Calculations on YScHfSe5 (space group C2) with r2SCAN+rVV10 yield a calculated energy band gap of 1.07 eV.

With hybrid DFT (HSE06), we obtain for GeF3 (space group Fm-3m) a calculated energy band gap of 5.16 eV.

Calculations on CuAgSb2S4 (space group C2/c) with r2SCAN+D4 yield a calculated energy band gap of 1.51 eV.

With hybrid DFT (HSE06), we obtain for Cu5Au6In (space group P2/m) a calculated energy band gap of 0.00 eV.

Calculations on MnTi2O5 (space group Pbam) with hybrid DFT (HSE06) yield a calculated energy band gap of 3.08 eV.

Calculations on TiMnBi2O6 (space group Pm) with hybrid DFT (HSE06) yield a calculated energy band gap of 2.48 eV.

Calculations on the ordered In0.6Ga0.4As0.4Sb0.6 (100) surface (space group I-4m2) (t_film = 6.6 Å) with hybrid DFT (HSE06) yield a calculated energy band gap of 0.34 eV.

With DD-r2SCANH with spin-orbit coupling, we obtain for Cs2TeSe2 (space group Cmc2_1) a calculated energy band gap of 1.99 eV.

Calculations on La4AsP2N (space group Cmcm) with hybrid DFT (HSE06) yield a calculated energy band gap of 0.39 eV.

With hybrid DFT (HSE06), we obtain for Al2InSb3 (space group Cc) a calculated energy band gap of 1.62 eV.

With r2SCAN-L, we obtain for beta-SrCN2 a calculated energy band gap of 3.28 eV.

With hybrid DFT (HSE06), we obtain for Au6Ge5 (space group C2/m) (at the lattice parameters of Au6Sn5) a calculated energy band gap of 0.00 eV.

Calculations on Pt2Co (space group Immm) with hybrid DFT (HSE06) yield a calculated energy band gap of 0.00 eV.

Calculations on ordered AlP0.5Sb0.5 (space group R3m) (at 4 GPa) with mTASK yield a calculated energy band gap of 1.33 eV.

Calculations on Ni7Rh (space group Fm-3m) (biaxially strained by -2.4% in the (001) plane, cell otherwise fixed) with hybrid DFT (HSE06) yield a calculated energy band gap of 0.00 eV.

With B3LYP, we obtain for NaCl-type TbN (remark: 4f levels left out) a calculated energy band gap of 1.31 eV.

With revM11, we obtain for ordered Mg0.25Cd0.5Zn0.25S (space group P-42m) (at the lattice parameters of MgCd2ZnSe4) a calculated energy band gap of 6.95 eV.

Calculations on RuSrO3 (space group Imma) with DFT-PBEsol yield a calculated energy band gap of 0.00 eV. When RuSrO3 (phase not stated) is measured, the band gap is 0 eV (metallic, no gap).

With hybrid DFT (HSE06), we obtain for Ba4PI3 (space group Cmmm) a calculated energy band gap of 0.00 eV.

With hybrid DFT (HSE06), we obtain for SnMnSb (space group Fddd) a calculated energy band gap of 0.00 eV.

Calculations on In2Sr2O5 (space group C2/m) with M06-SX yield a calculated energy band gap of 3.31 eV.

Calculations on SnAl2Cl8 (space group C2/c) with hybrid DFT (HSE06) yield a calculated energy band gap of 4.99 eV.

With DFT (r2SCAN), we obtain for RbCuTe (space group Cmcm) a calculated energy band gap of 2.03 eV.

Calculations on Ga2Sr3As4 (space group C2/c) with r2SCANh yield a calculated energy band gap of 1.54 eV.

Calculations on Ru3Zr2Hf (space group P4/mmm) (ε_[001] = -3%, uniaxial) with AM05 yield a calculated energy band gap of 0.00 eV.

Calculations on Ir5Y2P2 (space group P4/mmm) with DFT (r2SCAN) yield a calculated energy band gap of 0.00 eV.

Calculations on B2 SrTe with hybrid DFT (HSE06) yield a calculated energy band gap of 1.06 eV. As measured, SrTe (Fm-3m) has a smallest direct gap of 3.6 eV (optical spectroscopy).

With hybrid DFT (HSE06), we obtain for Bi3Ca5H (space group P6_3/mcm) a calculated energy band gap of 0.30 eV.

With hybrid DFT (HSE06), we obtain for GaZn4AgV2 (space group P4/mmm) a calculated energy band gap of 0.00 eV.

With hybrid DFT (HSE06), we obtain for PtZn2O4 (space group P4_122) a calculated energy band gap of 3.51 eV.

Calculations on GaSc2La (space group P4/mmm) with DFT (r2SCAN) yield a calculated energy band gap of 0.00 eV.

With hybrid DFT (HSE06), we obtain for FeNi2Ga (space group P4/mmm) (at 2.5 GPa) a calculated energy band gap of 0.00 eV.